First-principles data

formula & symmetry & case & measured & functional & remark & result \\
\hline
MgNi6ZnN2 & Fm-3m & - & - & r2SCAN meta-GGA & - & G-modulus 72.3 GPa; modulus of elasticity in tension 194 GPa; transverse contraction ratio 0.34; volumetric mass density 7.40 g/cm^3; bulk modulus 202 GPa; Ranganathan–Ostoja-Starzewski anisotropy index 0.54 \\
niobium subcarbide & P-3m1, #164 & +1.2% shear strain between [1-100] and [11-20] & - & HSEsol & - & electronic DOS in a window of about ±0.2 eV centered on the Fermi energy 0.228 states/eV per atom; ⟨v_F⟩ 3.776 10⁵ m/s; strain energy per atom 0.758 meV/atom; stress in shear 1.628 GPa \\
Ti2NbAl3 & Cmmm & - & - & HSE06 hybrid DFT & - & V/N 16.1 Å³/atom \\
TaHf₂B₆ & P6/mmm, #191 & - & - & r2SCAN meta-GGA & - & C_abs/V of a small sphere in water (400–700 nm) 17 μm²/μm³; C_abs/V of a small sphere in water (700–1350 nm) 6.0 μm²/μm³ \\
InS & R-3m & - & - & r2SCAN meta-GGA & - & average Bader volume per In atom 21.2 Å3; average Bader volume per S atom 26.4 Å3 \\
Cd₂SnPbSe₄ & R3m, #160 & - & - & r2SCAN meta-GGA & - & formation energy from the elements -0.59 eV atom⁻¹ \\
ordered Cd₀.₅Zn₀.₅SnSb₂ & I-4, #82 & - & - & HSE06 hybrid DFT & - & calculated band-gap energy 0.28 eV \\
Al₅Ga₆Mg & C2/m, #12 & - & - & r2SCAN meta-GGA & - & DOS at the Fermi level 0.36 per eV per atom \\
C₁₀H₁₀O₇ & P-1, #2 & - & - & r²SCAN+rVV10 & - & avg. Bader charge (C) 0.54 e; avg. Bader charge (H) 0.32 e; avg. Bader charge (O) -1.23 e \\
K₃Ta₃O₁₂B₂ & P-62m, #189 & - & band gap = 4.2 eV (powder) & r²SCANh & - & calculated band-gap energy 4.09 eV \\
gamma-magnesium orthogermanate & - & - & - & r2SCAN meta-GGA & - & phonon free energy F_ph(50 K) 79 meV/atom; phonon free energy F_ph(100 K) 79 meV/atom; phonon free energy F_ph(200 K) 74 meV/atom; phonon free energy F_ph(298 K) 63 meV/atom; phonon free energy F_ph(600 K) -4 meV/atom; phonon free energy F_ph(1000 K) -148 meV/atom \\
LaNiAs & P63/mmc & - & - & r2SCAN meta-GGA & - & real permittivity ε′ at 633 nm 6.8; ε_2 at 633 nm 18 \\
tulameenite (CuPt₂Fe) & - & (111) surface & - & r2SCAN meta-GGA & - & surface energy 1.81 J/m² \\
Ga₃PAs₂ & Cmc2₁, #36 & - & - & B3LYP & - & calculated band-gap energy 2.10 eV \\
Ti₄CaO₉ & P4/n, #85 & - & - & HSE06 hybrid DFT & - & formation energy from the elements -3.13 eV atom⁻¹ \\
Ta₂SnO₆ & C2/m, #12 & - & - & r2SCAN meta-GGA & - & hydrostatic pressure coefficient of the energy gap -83.8 meV/GPa; calculated change in band gap per unit volumetric strain 7.91 eV; calculated logarithmic volume derivative of the minimum direct bandgap 8.02 eV; bulk modulus 94.5 GPa \\
IrSrNaH₆ & P3m1, #156 & - & - & r2SCAN meta-GGA & - & V/N 11.3 Å³/atom \\
SnCaN₂O₈ & C2/m, #12 & - & - & revTPSS & doubtful: it includes the strain energy of another functional's geometry & formation energy from the elements -0.72 eV atom⁻¹ \\
CoRhIr2 & I-4m2 & - & - & r2SCAN meta-GGA & - & cobalt electric field gradient (V_zz) 4.94 ×10²¹ V/m²; magnitude of C_Q(Co) 50.2 MHz; highest ν_NQR(Co) 10.7 MHz; rhodium electric field gradient (V_zz) 1.49 ×10²¹ V/m²; electric field gradient asymmetry η at the rhodium nucleus 0.07 \\
cuprous sulfide & R-3m, #166 & - & - & r2SCAN meta-GGA & - & bulk elastic modulus 24 GPa \\
ZnSrSe₂ & Pmn2₁, #31 & - & - & r²SCAN+rVV10 & - & G-modulus 24 GPa; modulus of elasticity in tension 62 GPa \\
2H-cuprous chromite & - & - & - & r²SCAN+U and HSE06 & - & maximum polar-mode LO frequency ω_LO 772 cm-1 \\
BaCaGa4O8 & Imm2 & - & volume = 14.01 Å³/atom (293 K, diffraction) & r2SCAN meta-GGA & - & V/N 13.9 Å³/atom \\
CoZr₂Ge₂ & C2/m, #12 & at 15 GPa & - & r2SCAN meta-GGA & - & V/N 15.4 Å³/atom \\